Calculated properties

[r2SCAN meta-GGA] Sc3NiPd2Sn3 (No. 189): mean atomic volume = 18.7 Å³ per atom
[DFT (PBEsol)] HfTaGeAs3 (No. 25): mean atomic volume = 17.6 Å³ per atom
[r2SCAN+rVV10] C10H11Br2CuNO5S (P-1): mean atomic volume = 10.7 Å³ per atom
[DFT (PBEsol)] Mg2BeHg3Te6 (No. 156): mean atomic volume = 32.1 Å³ per atom
[r2SCAN meta-GGA] GaAl3N4 (No. 215): mean atomic volume = 10.7 Å³ per atom
[r2SCAN meta-GGA] ZrCu2Si2 (I4/mmm): mean atomic volume = 14.2 Å³ per atom
[r2SCAN meta-GGA] Ta3H2 (C2/m): mean atomic volume = 11.8 Å³ per atom
[r2SCAN+D3(BJ)] SOBr2 (No. 11): mean atomic volume = 26.6 Å³ per atom
[r2SCAN+rVV10] Co2FeRuS5 (No. 12): mean atomic volume = 14.9 Å³ per atom
[r2SCAN+U] pyroxene CaMnGe2O6: mean atomic volume = 12.4 Å³ per atom
[r2SCAN meta-GGA] ZrIrZn11 (No. 12): mean atomic volume = 14.7 Å³ per atom
[r2SCAN meta-GGA] Sc5SiSe4S (C2/m), -3% biaxial strain in the (001) plane: mean atomic volume = 20.7 Å³ per atom
[r2SCAN meta-GGA] Sc2Mn2Sn2C (C2/m): mean atomic volume = 17.8 Å³ per atom
[DFT (PBEsol)] RhPtAl2 (No. 65): mean atomic volume = 13.7 Å³ per atom
[AM05] WAlCu (No. 107): mean atomic volume = 13.8 Å³ per atom
[DFT-LDA] CuSi (P63/mmc): mean atomic volume = 16.3 Å³ per atom
[AM05] ZrTiAs2 (No. 164): mean atomic volume = 18.4 Å³ per atom
[r2SCAN meta-GGA] Be2VN3 (No. 36): mean atomic volume = 8.6 Å³ per atom
[r2SCANh] SrGa4O7 (No. 176): mean atomic volume = 12.3 Å³ per atom [expt.: SrGa4O7 (C2/c): volume = 14.11 Å³/atom (diffraction)]
[r2SCAN meta-GGA] La(Ru1−xPtx)2 (x = 0.75) (No. 227), configurationally random alloy: mean atomic volume = 19.6 Å³ per atom
[r2SCAN meta-GGA] Sr2Pt3ZnSb4 (No. 115): mean atomic volume = 23.6 Å³ per atom
[SevenNet-0 (machine-learned potential)] Ca4Sb2S (I-42d), -0.5% biaxial strain in the (001) plane: mean atomic volume = 28.7 Å³ per atom
[SevenNet-0 (machine-learned potential)] Ba3Nb2SnO9 (No. 164), -2% (10-10) biaxial strain: mean atomic volume = 14.3 Å³ per atom
[r2SCAN meta-GGA] TiNiRh2 (No. 123): mean atomic volume = 13.1 Å³ per atom
[DFT (PBEsol)] Co2RuNiCu3 (No. 42), I4mm-ordered, unlike-pair fraction 0%: mean atomic volume = 11.3 Å³ per atom
[r2SCAN meta-GGA] FeNi15Ge4 (P4/mmm): mean atomic volume = 11.0 Å³ per atom
[r2SCAN+D3(BJ)] SbH (No. 11): mean atomic volume = 20.8 Å³ per atom
[r2SCAN meta-GGA] Zr3RhS (No. 63): mean atomic volume = 19.6 Å³ per atom
[r2SCAN meta-GGA] MgAg3Au2 (R32): mean atomic volume = 17.4 Å³ per atom
[HSE06 hybrid DFT] Cu2Ga2Te3S (No. 5): mean atomic volume = 25.2 Å³ per atom
[HSE06 hybrid DFT] OsRuAl4 (No. 14), 2/2 superlattice: mean atomic volume = 13.8 Å³ per atom
[DFT-LDA] Sn4SSe2Te (Cmmm): mean atomic volume = 26.1 Å³ per atom